First-principles data

Q: What does revTPSS give for Sc3Ru4In (Im-3m)?
A: The volume is 16 Å³/atom.

Q: What does r²SCAN+rVV10 give for ordered SiTe0.25S0.75 (Pmn2_1)?
A: The volume is 22 Å³/atom.

Task: estimate the r²SCAN+U result for rock-salt MnO (Fm-3m).
Answer: volume 11 Å³/atom
Experimentally, it has a volume of 10.96 Å³/atom (diffraction).

Task: estimate the r2SCAN result for Nd3O3(PO4) (C2/m).
Answer: volume 15 Å³/atom

Task: estimate the r2SCAN result for LiCuGa (P6_3/mmc).
Answer: volume 14 Å³/atom

Task: estimate the r²SCAN+rVV10 result for GeSeS (I212121).
Answer: volume 25 Å³/atom

Task: estimate the r2SCAN result for Cs2YbP2O7 (Cm).
Answer: volume 17 Å³/atom

Task: estimate the MACE-MPA-0 (machine-learned potential) result for Ag2NiSn (P4/mmm).
Answer: volume 17 Å³/atom

Q: What does r2SCAN give for LaRh4Bi (F-43m)?
A: The volume is 18 Å³/atom.

Q: What does SG4 give for RhPd7 (Fm-3m)?
A: The volume is 14 Å³/atom.

Q: What does HSE06 give for TiSi39C40 (Pm)?
A: The volume is 10 Å³/atom.

Task: estimate the HSEsol result for RuPtCuAl (F-43m) (remark: doubtful).
Answer: volume 14 Å³/atom

Task: estimate the r2SCAN result for Ti5B6 (Cmmm).
Answer: volume 10 Å³/atom

Task: estimate the r2SCAN result for TiV4Cr (P4/mmm).
Answer: volume 14 Å³/atom

Task: estimate the r2SCAN result for AgCdVO4 (Pnma).
Answer: volume 13 Å³/atom
Experimentally, it has a volume of 13.29 Å³/atom (diffraction).

Q: What does r2SCAN give for Co4AuGa5 (P4/mmm)?
A: The volume is 13 Å³/atom.